Computed values

orthorhombic Al4LuNi (space group Cmcm) by r²SCAN => elastic stiffness C11 192 GPa, elastic stiffness C12 47.7 GPa, elastic stiffness C13 82.3 GPa, elastic stiffness C22 218 GPa, elastic stiffness C23 63.8 GPa, elastic stiffness C33 149 GPa
wurtzite boron monophosphide (space group P63mc), uniaxial [11-20] strain of +1% by PBEsol => atomic volume 11.6 Å³/atom; vs lab value: unstrained BP (F-43m): volume = 11.77 Å³/atom (diffraction)
triclinic MoPt7Rh4 (space group P-1) by r²SCAN => plasma frequency ωp 4.57 eV, RMS Fermi velocity 3.05 ×10⁵ m/s, λ × ρ0 7.94 ×10⁻¹⁶ Ω m², lowest Drude plasma frequency 3.98 eV, largest principal plasma frequency 5.41 eV, ρλ along the most favorable axis 6.03 ×10⁻¹⁶ Ω m²
CaFeTeO6 (space group P312) by r²SCAN+U => density 4.65 g cm⁻³, energy relative to the most stable decomposition products 33 meV atom⁻¹
ScFe10Si2 (space group Immm) by r²SCAN => electronic density of states at the Fermi level N(EF) 0.54 per eV per atom
Be(H2PO2)2 (space group P41212), Al on Be's site, in equilibrium with the phases into which the crystal would decompose by r²SCAN+rVV10 with HSE06 band edges => formation energy in the +1 charge state with the Fermi level at the valence band maximum -2.20 eV, formation energy in the 0 charge state with the Fermi level at the valence band maximum 3.43 eV, formation energy in the -1 charge state with the Fermi level at the valence band maximum 9.21 eV
tetragonal Ba8CuO24W3Y4 (space group I4/mmm) by r²SCAN => effective mass of electrons 0.77 m_e
rhombohedral Rh2S3Sn3 (space group R-3) by r²SCAN => effective mass of holes in the a–b plane 0.26 m_e, mh* (∥ c) 0.24 m_e
hexagonal PrSnZn (space group P63/mmc) by r²SCAN => total DOS at the Fermi energy calculated with SOC 0.19 per eV per atom
orthorhombic RhRu3 (space group Pmm2) by r²SCAN => electronic density of states at the Fermi level N(EF) 0.86 per eV per atom
V3Al4 (space group Immm) by r²SCAN+D3(BJ)-ATM => near-Fermi-level density of states (DOS, window half-width ≈ 0.2 eV) 0.730 states/eV per atom
tetragonal CMgNiRh2 (space group P4/mmm) by r²SCAN => magnitude of the Ni quadrupole coupling constant 22.7 MHz, position of the highest-frequency peak in the nickel NQR spectrum 11.3 MHz, main component Vzz of the EFG tensor at Rh -1.09 ×10²¹ V/m², Rh-site field-gradient asymmetry parameter 0.30, main component Vzz of the EFG tensor at C -0.01 ×10²¹ V/m²
tetragonal CdCu2Se4Si (space group I-42m) by PBEsol => minimum optical phonon frequency ω_min at the Γ point (imaginary modes negative) 42.58 cm-1, lowest photon energy hν with α ≥ 10 μm⁻¹ 1.700 eV, R(589 nm) 31.78 %, refractive index n (λ = 589 nm) 3.344, Im(ñ) at 589 nm 0.859, refractive index n (λ = 193 nm) 2.030
monoclinic Cr3MnO16P4 (space group Pm) by r²SCAN+U => slope of Eg versus pressure 14.5 meV/GPa, calculated dE_g/d ln V -1.19 eV, calculated V(∂Eg^dir/∂V) 0.51 eV, slope of ln(magnetic moment) vs. ln(volume) 0.07, bulk modulus B 82.1 GPa
orthorhombic Ca2Ga3La (space group Cmmm) by r²SCAN => atomic volume 25.2 Å³/atom
tetragonal Mg3N4SiSr (space group I41/a), point defect H_i by r²SCAN with HSE06 band edges => transition level (-/+) above Ev 2.77 eV, transition level (-/+) below Ec 0.99 eV